Computed values

r2SCAN+rVV10 gives C7H12Ag3N3O6S [P-1] a single-crystal elastic constant C44 of 11.0 GPa, a single-crystal elastic constant C55 of 20.0 GPa, a single-crystal elastic constant C66 of 11.8 GPa, a single-crystal elastic constant C14 of 2.4 GPa, a single-crystal elastic constant C15 of 23.4 GPa and a single-crystal elastic constant C16 of 7.9 GPa. r2SCAN predicts that the Ba-Au-Al-Sn compound BaAuAl2Sn [I4mm, #107] has an ε″ (interband, 0.5 eV) of 69, an ε″ (interband, 0.75 eV) of 42, an ε″ (interband, 1 eV) of 20, an ε″ (interband, 1.25 eV) of 17, an ε″ (interband, 1.5 eV) of 16 and an ε″ (interband, 2 eV) of 28. r2SCAN+rVV10 gives the bismuth gallium aluminum selenide BiGa2AlSe6 [C2/c, #15] (300 K) a phonon frequency below which 50% of the heat is carried of 24 1/cm and a phonon frequency below which 90% of the heat is carried of 73 1/cm. r2SCAN predicts that Ca2Au3Al4Ge [P-4m2] has an orbital-resolved DOS at EF for Ca 3d (eV⁻¹ per Ca atom) of 0.42, an orbital-resolved DOS at EF for Au 5d (eV⁻¹ per Au atom) of 0.088, an orbital-resolved DOS at EF for Al 3p (eV⁻¹ per Al atom) of 0.44, an orbital-resolved DOS at EF for Ge 4s (eV⁻¹ per Ge atom) of 0.084 and an orbital-resolved DOS at EF for Ge 4p (eV⁻¹ per Ge atom) of 0.30. r2SCAN+rVV10 predicts that the (01-18) surface of CdAlAsSe [R3m] has a surface energy of 0.71 J m⁻². r2SCAN gives the magnesium palladium boride Mg2Pd6B [P4/mmm, #123] an electric field gradient Vzz at Mg of -0.06 ×10²¹ V/m², a magnesium electric field gradient (EFG) asymmetry parameter of 0.00, a magnitude of e²qQ/h at the Mg site of 0.265 MHz, a highest pure quadrupole resonance frequency of magnesium of 0.080 MHz, an electric field gradient Vzz at B of -0.32 ×10²¹ V/m² and a boron electric field gradient (EFG) asymmetry parameter of 0.00. r2SCAN+rVV10 predicts that a-Al26.9Si6.4Ba4.8Sr2O59.9 (remark: a learned potential made the glass) has a specific heat capacity in the harmonic approximation at 100 K of 0.225 J g⁻¹ K⁻¹, a specific heat capacity in the harmonic approximation at 150 K of 0.350 J g⁻¹ K⁻¹, a specific heat capacity in the harmonic approximation at 200 K of 0.456 J g⁻¹ K⁻¹, a specific heat capacity in the harmonic approximation at 250 K of 0.543 J g⁻¹ K⁻¹, a specific heat capacity in the harmonic approximation at 300 K of 0.613 J g⁻¹ K⁻¹ and a specific heat capacity in the harmonic approximation at 400 K of 0.711 J g⁻¹ K⁻¹. r2SCAN predicts that Al2BAs3 [I-4m2, #119] has a C33 of 167.6 GPa, a C44 of 66.59 GPa, a ν (Hill average) of 0.239, a HV (empirical estimate) of 8.492 GPa, a polycrystalline longitudinal elastic wave velocity vl of 6.349 km/s and an aggregate shear-wave velocity VS of 3.719 km/s. PBEsol gives the Sc-La-Ni compound Sc2LaNi [P4mm, #99] a lowest q = 0 optical phonon frequency ν_opt (minus sign if imaginary) of 66.51 1/cm. PBE0 gives hafnium-site silicon next to hafnium-site titanium in monoclinic hafnium oxide [P21/c, #14] (remark: some electrons of Si_Hf–Ti_Hf(-3) may be the host's own) an ε(2−/3−) − Ev of 5.66 eV. r2SCAN gives the lutetium tantalum oxide LuTa3O9 [Pnma, #62] an enthalpy of formation of -3.27 eV/atom. r2SCAN predicts that the mercury zinc sulfide Hg2ZnS3 [Cmc21, #36] has an average volume per atom of 23.6 A^3/atom. r2SCAN+rVV10 gives CrB31N32 [Imm2, #44] a ρ_calc of 2.41 g/cc and a crystal binding energy relative to isolated atoms of 6.81 eV/atom. DD-RSH-CAM gives As on Si's site in KSi2P3 [C2/c] (site 8f at 0.22 0.44 0.63) an ε(+/0) − Ev of 1.60 eV and a donor ionization energy (+/0) of 0.30 eV. r2SCAN+U+rVV10 gives the magnesium manganese chloride MgMnCl6 [C2, #5] a theoretical monolayer bandgap Eg of 1.56 eV and a theoretical minimum spin-conserving direct band gap of the monolayer of 1.60 eV. r2SCAN predicts that ScFeSi [Pnma] has a largest magnetic moment from the spin density integrated over an atomic sphere of 2.43 Bohr magnetons and an energy by which the best altermagnetic configuration is favored over the best non-altermagnetic one of -1.1 meV per magnetic atom. r2SCAN+rVV10 predicts that C7H17NO2Si [P21, #4] has an average volume per atom of 8.5 A^3/atom. r2SCAN+rVV10 gives amorphous silicon-nitrogen-oxygen (74 at.% Si, 17 at.% N and 9 at.% O, 2.383 g/cm3) (remark: a learned potential made the glass) a specific heat capacity in the harmonic approximation at 100 K of 0.266 J g⁻¹ K⁻¹, a specific heat capacity in the harmonic approximation at 150 K of 0.432 J g⁻¹ K⁻¹, a specific heat capacity in the harmonic approximation at 200 K of 0.561 J g⁻¹ K⁻¹, a specific heat capacity in the harmonic approximation at 250 K of 0.657 J g⁻¹ K⁻¹, a specific heat capacity in the harmonic approximation at 300 K of 0.729 J g⁻¹ K⁻¹ and a specific heat capacity in the harmonic approximation at 400 K of 0.824 J g⁻¹ K⁻¹. r2SCAN gives the Co-Pd compound CoPd3 [P63/mmc, #194] a theoretical E_gap of 0.00 eV. r2SCAN gives the cerium mercury fluoride CeHg2F8 [I-42m, #121] an energy above the ground-state hull of 29 meV atom⁻¹, a crystal binding energy relative to isolated atoms of 3.75 eV/atom, a ρ_calc of 6.80 g/cc and a ΔEf with SOC of -2.659 eV/atom. r2SCAN+rVV10 predicts that the barium zinc oxide BaZn2O3 [Immm, #71] has a bulk modulus of 133 GPa. r2SCAN with HSE06 band edges predicts that sulfur-site nitrogen in lithium orthothioborate (Li3BS3) [Pnma, #62] (Wyckoff position 8d at (0.08, 0.59, 0.24)) has a no. of unpaired e⁻ (charge +1) of 0.00, a no. of unpaired e⁻ (charge 0) of 1 and a no. of unpaired e⁻ (charge -1) of 0.00. r2SCAN predicts that CV2 [P-3m1] (-2.4% uniaxial strain along [0001]) has an average volume per atom of 10.6 A^3/atom. When unstrained CV2 (Pbcn) is measured, the volume is 10.99 Å³/atom (diffraction). r2SCAN gives Nb5Ni2 [I4/mmm] an average volume per atom of 15.9 A^3/atom.